First-principles data

- tetragonal La3VN5 [#140]: DFT (r2SCAN) hull distance 20 meV atom⁻¹, atomisation energy per atom 5.92 eV per atom, DOS at E_F 0.38 per eV per atom, bare Sommerfeld coefficient 8.10 mJ/(mol K²), ρ 6.60 g/cm3
- Ca2TaWO6 [P21/c]: r2SCAN+U C_V,m at 50 K 29 J/(mol K), C_V,m at 100 K 86 J/(mol K), C_V,m at 200 K 161 J/(mol K), C_V,m at 298 K 197 J/(mol K), C_V,m at 600 K 233 J/(mol K), C_V,m at 1000 K 243 J/(mol K)
- cubic ZnCr5Se8 [#216]: DFT (r2SCAN) vibrational contribution to the entropy at 50 K 46 J/(mol K), vibrational contribution to the entropy at 100 K 151 J/(mol K), vibrational contribution to the entropy at 200 K 336 J/(mol K), vibrational contribution to the entropy at 298 K 462 J/(mol K), vibrational contribution to the entropy at 600 K 699 J/(mol K), vibrational contribution to the entropy at 1000 K 875 J/(mol K)
- hexagonal SrO [#194], starting prototype: wurtzite: DFT (PBEsol) lowest q = 0 optical phonon frequency ν_opt (minus sign if imaginary) 124.8 cm⁻¹, coefficient of linear expansion at room temperature averaged over the three principal axes 10.05 ppm/°C, CTE perpendicular to c at room temperature 8.147 ppm/°C, c-axis coefficient of thermal expansion (CTE) at room temperature 13.86 ppm/°C, Gruneisen gamma at room temperature 1.229, isobaric heat capacity at room temperature 44.86 J/(mol K) [measured: SrO (Fm-3m): linear thermal expansion coefficient 13.7 10⁻⁶/K (295 K, compiled room-temperature measurements), linear thermal expansion coefficient 13.1 10⁻⁶/K, linear thermal expansion coefficient 13.9 10⁻⁶/K (293 to 1473 K), Grüneisen parameter 1.74, heat capacity 10.77 cal/(mol K) (298 K)]
- tetragonal Nd2Pd3Sb4 [#129]: PET-OMat, harmonic, on a structure that the potential relaxed and DFT didn't upper edge divided by lower edge of the lowest-frequency gap in the phonon spectrum computed with a machine-learning force field (1 without a gap) 1.16, E_ZP (ML potential) 19.0 meV atom⁻¹, vibrational contribution to the entropy at T = 298 K (ML potential) 410.4 J/(mol K)
- L21 NbCo2Al, (001) in-plane biaxial strain of +0.8%: PBEsol+DMFT linear specific heat coefficient γ 28.408 mJ/(mol K²)
- monoclinic LaCuTe2 [#10]: r2SCAN+rVV10 vibrational contribution to the entropy at 50 K 29.2 J/(mol K), vibrational contribution to the entropy at 100 K 76.0 J/(mol K), vibrational contribution to the entropy at 200 K 137.6 J/(mol K), vibrational contribution to the entropy at 298 K 176.0 J/(mol K), vibrational contribution to the entropy at 600 K 244.8 J/(mol K), vibrational contribution to the entropy at 1000 K 295.6 J/(mol K)
- tetragonal YMg4Pd2 [#136]: DFT (r2SCAN) hull distance 47 meV atom⁻¹, atomisation energy per atom 3.23 eV per atom, DOS at E_F 0.47 per eV per atom, bare Sommerfeld coefficient 7.77 mJ/(mol K²), ρ 4.57 g/cm3
- trigonal Ca2Au6Sb [#164]: DFT (r2SCAN) hull distance 43 meV atom⁻¹, atomisation energy per atom 3.59 eV per atom, DOS at E_F 0.32 per eV per atom, bare Sommerfeld coefficient 6.75 mJ/(mol K²), ρ 11.71 g/cm3, ΔH_f (incl. SOC) -0.557 eV per atom
- rhombohedral AuHg3Br [#166]: r2SCAN+rVV10 hull distance 75 meV atom⁻¹, atomisation energy per atom 1.63 eV per atom, DOS at E_F 0.16 per eV per atom, bare Sommerfeld coefficient 1.90 mJ/(mol K²), ρ 10.51 g/cm3, ΔH_f (incl. SOC) -0.125 eV per atom
- alpha-quartz SiO2 [P3221]: DFT (r2SCAN) entropy (298.15 K) 41.64 J/(mol K) [measured: standard entropy 41.84 J/(mol K) (quartz, 298.15 K)]
- tetragonal RbK2Mn2F7 [#139]: r2SCAN+U vibrational contribution to the entropy at 50 K 43 J/(mol K), vibrational contribution to the entropy at 100 K 134 J/(mol K), vibrational contribution to the entropy at 200 K 284 J/(mol K), vibrational contribution to the entropy at 298 K 390 J/(mol K), vibrational contribution to the entropy at 600 K 589 J/(mol K), vibrational contribution to the entropy at 1000 K 740 J/(mol K)
- Ta3Rh [Pm-3n]: DFT (r2SCAN) hull distance 0.0 meV atom⁻¹, atomisation energy per atom 7.69 eV per atom, DOS at E_F 0.37 per eV per atom, bare Sommerfeld coefficient 3.48 mJ/(mol K²), ρ 15.81 g/cm3, ΔH_f (incl. SOC) -0.366 eV per atom
- orthorhombic VFeNiIr [#47]: DFT (r2SCAN) hull distance 18 meV atom⁻¹, atomisation energy per atom 5.62 eV per atom, DOS at E_F 0.48 per eV per atom, bare Sommerfeld coefficient 4.56 mJ/(mol K²), ρ 11.96 g/cm3, ΔH_f (incl. SOC) -0.336 eV per atom
- rhombohedral Ba2Mg3Ag [#166]: DFT (r2SCAN) hull distance 64 meV atom⁻¹, atomisation energy per atom 2.10 eV per atom, DOS at E_F 0.93 per eV per atom, bare Sommerfeld coefficient 13.14 mJ/(mol K²), ρ 3.97 g/cm3
- tetragonal Mg5In2Sn [#139]: DFT (r2SCAN) hull distance 55 meV atom⁻¹, atomisation energy per atom 2.20 eV per atom, DOS at E_F 0.38 per eV per atom, bare Sommerfeld coefficient 7.28 mJ/(mol K²), ρ 4.34 g/cm3, ΔH_f (incl. SOC) -0.126 eV per atom
- tetragonal HfTi4N5 [#139]: PBEsol+DMFT linear specific heat coefficient γ 11.64 mJ/(mol K²)
- B20 NiSi [P213]: PET-OMAD-S (machine-learned potential) lowest q = 0 optical phonon frequency ν_opt (minus sign if imaginary) 118.2 cm⁻¹, coefficient of linear expansion at room temperature averaged over the three principal axes 14.70 ppm/°C, Gruneisen gamma at room temperature 2.420, isobaric heat capacity at room temperature 46.08 J/(mol K), entropy (298.15 K) 53.02 J/(mol K) [measured: NiSi (Pnma): linear thermal expansion coefficient 12 10⁻⁶/K (approximate average for polycrystalline thin film), heat capacity 10.9 cal/(mol K) (293 K), standard entropy 44.4 J/(mol K) (298 K)]
- V5S8 [C2/m], +1.5% biaxial strain in the (100) plane: PBEsol+DMFT linear specific heat coefficient γ 77.74 mJ/(mol K²)
- BiCuNiS3 [P212121]: DFT (r2SCAN) vibrational contribution to the entropy at 50 K 25.8 J/(mol K), vibrational contribution to the entropy at 100 K 67.2 J/(mol K), vibrational contribution to the entropy at 200 K 138.6 J/(mol K), vibrational contribution to the entropy at 298 K 190.2 J/(mol K), vibrational contribution to the entropy at 600 K 289.8 J/(mol K), vibrational contribution to the entropy at 1000 K 364.8 J/(mol K)
- half-Heusler TiIrSb [F-43m]: PET-OMAD-S (machine-learned potential) coefficient of linear expansion at room temperature averaged over the three principal axes 2.346 ppm/°C, Gruneisen gamma at room temperature 0.573, isobaric heat capacity at room temperature 70.38 J/(mol K), entropy (298.15 K) 100.05 J/(mol K)
- brannerite-type MgV2O6 [#12]: r2SCAN+rVV10 vibrational contribution to the entropy at 50 K 9.0 J/(mol K), vibrational contribution to the entropy at 100 K 36.0 J/(mol K), vibrational contribution to the entropy at 200 K 100.8 J/(mol K), vibrational contribution to the entropy at 298 K 157.5 J/(mol K), vibrational contribution to the entropy at 600 K 285.3 J/(mol K), vibrational contribution to the entropy at 1000 K 392.4 J/(mol K) [measured: standard entropy 160.8 J/(mol K) (298 K)]
- tetragonal Ti2AgAl8 [#123]: PBEsol+DMFT linear specific heat coefficient γ 11.13 mJ/(mol K²)
- type-I clathrate Ba4Cu3Ge20: DFT (r2SCAN) hull distance 0.0 meV atom⁻¹, atomisation energy per atom 3.93 eV per atom, DOS at E_F 0.31 per eV per atom, bare Sommerfeld coefficient 19.7 mJ/(mol K²), ρ 5.97 g/cm3
- orthorhombic Ti6VIr5 [#65]: DFT (r2SCAN) hull distance 13 meV atom⁻¹, atomisation energy per atom 6.56 eV per atom, DOS at E_F 0.45 per eV per atom, bare Sommerfeld coefficient 12.6 mJ/(mol K²), ρ 12.2 g/cm3, ΔH_f (incl. SOC) -0.862 eV per atom
- CsHgAsS3 [P21/c]: r2SCAN+rVV10 vibrational contribution to the entropy at 50 K 54.6 J/(mol K), vibrational contribution to the entropy at 100 K 112.2 J/(mol K), vibrational contribution to the entropy at 200 K 192.6 J/(mol K), vibrational contribution to the entropy at 298 K 246.6 J/(mol K), vibrational contribution to the entropy at 600 K 347.4 J/(mol K), vibrational contribution to the entropy at 1000 K 423.0 J/(mol K)
- trigonal Sr3Mn2ScO9 [#164]: r2SCAN+U hull distance 17 meV atom⁻¹, DOS at E_F 0.23 per eV per atom, bare Sommerfeld coefficient 8.2 mJ/(mol K²), ρ 5.26 g/cm3
- monoclinic Ba4AgTlI2 [#10]: r2SCAN+rVV10 hull distance 61 meV atom⁻¹, atomisation energy per atom 3.13 eV per atom, DOS at E_F 0.54 per eV per atom, bare Sommerfeld coefficient 10.16 mJ/(mol K²), ρ 5.31 g/cm3, ΔH_f (incl. SOC) -0.983 eV per atom
- orthorhombic CaNbIr2Zn [#22]: PBEsol+DMFT linear specific heat coefficient γ 5.680 mJ/(mol K²)
- rhombohedral CdAlBiTe [#160]: r2SCAN+rVV10 vibrational contribution to the entropy at 50 K 36.8 J/(mol K), vibrational contribution to the entropy at 100 K 77.6 J/(mol K), vibrational contribution to the entropy at 200 K 134.4 J/(mol K), vibrational contribution to the entropy at 298 K 171.2 J/(mol K), vibrational contribution to the entropy at 600 K 239.2 J/(mol K), vibrational contribution to the entropy at 1000 K 289.6 J/(mol K)
- rhombohedral TeO3 [#167]: DFT (r2SCAN) lowest q = 0 optical phonon frequency ν_opt (minus sign if imaginary) 228.7 cm⁻¹, coefficient of linear expansion at room temperature averaged over the three principal axes 7.331 ppm/°C, CTE perpendicular to c at room temperature 8.708 ppm/°C, c-axis coefficient of thermal expansion (CTE) at room temperature 4.577 ppm/°C, Gruneisen gamma at room temperature 0.912, isobaric heat capacity at room temperature 70.96 J/(mol K)
- monoclinic PtGeS3 [#12]: r2SCAN+rVV10 vibrational contribution to the entropy at 50 K 16.5 J/(mol K), vibrational contribution to the entropy at 100 K 45.5 J/(mol K), vibrational contribution to the entropy at 200 K 99.0 J/(mol K), vibrational contribution to the entropy at 298 K 140.0 J/(mol K), vibrational contribution to the entropy at 600 K 221.0 J/(mol K), vibrational contribution to the entropy at 1000 K 283.5 J/(mol K)